Simulation summary

We ran r2SCAN with HSE06 band edges on a bismuth-on-tantalum antisite in ferroelectric SrBi₂Ta₂O₉ and found that its zero-phonon line for hole capture in charge state -2 is 2.07 eV, its reorganisation energy λ for hole capture by a centre of charge -2 is 0.81 eV, its ⟨ħω⟩ (h⁺ capture, initial q = -2) is 71 meV, its lower bound on the HR factor for hole capture at charge -2 is 11.4, its classical barrier height E_b for nonradiative h⁺ capture at q = -2 is 0.50 eV and its luminescence band maximum for radiative capture of a hole by the defect with charge -2 is 1.27 eV.

We ran DFT (r2SCAN) on CuPdSe₄ (P2/c) and found that its ε″ (interband, 0.5 eV) is 32, its ε″ (interband, 0.75 eV) is 14, its ε″ (interband, 1 eV) is 8.2, its ε″ (interband, 1.25 eV) is 13, its ε″ (interband, 1.5 eV) is 20 and its ε″ (interband, 2 eV) is 18.

When Cr₄InTe₈ (F4̄3m) (↑↑ spin arrangement) is calculated with DFT-PBEsol, the mean atomic volume is 27.4 Å3/atom.

We ran r2SCAN with HSE06 band edges on an aluminum dopant on a magnesium site in Bi₂Mg₄O₉ (P3̄c1) (4d site (1/3, 2/3, 0.02), chemical potentials fixed by the decomposition products) (remark: further charges may be stable) and found that its defect formation energy at the valence band maximum (q = +1) is -1.59 eV.

We ran r2SCAN+rVV10 on P3̄m1 SrMg₂As₂(0001) grown on P4₁2₁2 TeO₂(110) and found that its work of separation per unit area is 0.90 J m-2, its closest atomic contact across the interface is 1.93 angstrom and its dipole potential step across the interface is 0.02 eV.

We ran DFT (r2SCAN) on Bi₂O₂ICl (P4mm) and found that its r2SCAN band gap without spin-orbit coupling is 1.91 eV. Experiment gives Bi2O2ICl (alloy, P4/nmm) a band gap of 1.86 eV (optical absorption edge).

We ran r2SCAN+rVV10 with HSE06 band edges on the Pm3̄m ScAl₃(100)/P2₁/c HfO₂(111) contact (remark: this method failed a lab check: a barrier's change between two metals on one substrate) and found that its electron barrier height is 1.28 eV and its hole barrier height is 4.39 eV.

When RbHgSbSe₃ (P2₁/c) is calculated with hybrid DFT (HSE06), the computed smallest direct gap is 2.21 eV, the computed band gap including spin-orbit coupling is 1.78 eV and the computed min. direct gap (incl. SOC) is 2.14 eV. In the lab, it shows a band gap of 1.7 eV (powder, diffuse reflectance).

When Ga₃VO₇ (R3m) ((112̄0) in-plane biaxial strain of -1%) is calculated with GFN1-xTB (tight binding), the total energy per atom referenced to zero strain is 1.281 meV/atom and the average in-plane stress (tensile positive) is -1.741 GPa.

When ordered VW₀.₅Mo₀.₅ (Fm3̄m) is calculated with DFT (r2SCAN), the average Bader charge of V is 0.69 e, the average Bader charge of W is -0.93 e and the average Bader charge of Mo is -0.45 e.

We ran r2SCAN+rVV10 on InSbI₄ (C2/m) and found that its effective mass of electrons along the crystallographic b axis is 0.22 m₀, its electron m* at 23° relative to [101̄] is 0.81 m₀ and its electron m* at 5° relative to [101] is 7.5 m₀.

When Cs2Cu2P6O18·8H2O (P-1) is calculated with DFT (r2SCAN), the second-order elastic constant C45 is -2.6 GPa, the second-order elastic constant C46 is 1.4 GPa and the second-order elastic constant C56 is 0.4 GPa.

We ran DFT-PBEsol on Li₂O (P4₂/mnm) ([100] axis strained uniaxially by +0.75%) and found that its lowest zone-centre optic mode frequency (negative when imaginary) is 151.1 cm-1, its average κ_L at 300 K is 18.64 W/m·K, its lattice thermal conductivity κ_⊥ (normal to c) at 300 K is 15.07 W/m·K, its lattice contribution to the c-axis thermal conductivity at 300 K is 25.79 W/m·K and its orientation-averaged phonon thermal conductivity at 300 K for isotopically pure material is 19.22 W/m·K.

We ran DFT (r2SCAN) on ScPtAu2 (I-4m2) and found that its hyperbolic window width is 0.00 eV and its interband ε_2 averaged over 800–2500 nm is 9.6.

We ran DFT (r2SCAN) on Nb3Ga2N (P4132) and found that its occupation n_2p per N atom is 4.0 and its occupied N 2p band centre relative to E_F is -5.80 eV.

When beta-ZrNCl (temperature: 600 K) is calculated with r2SCAN+rVV10, the heat-carrier mean free path (median) is 18 nm, the median group velocity v_g of the heat carriers is 3.4 km s⁻¹ and the median heat-carrier lifetime is 5.0 ps.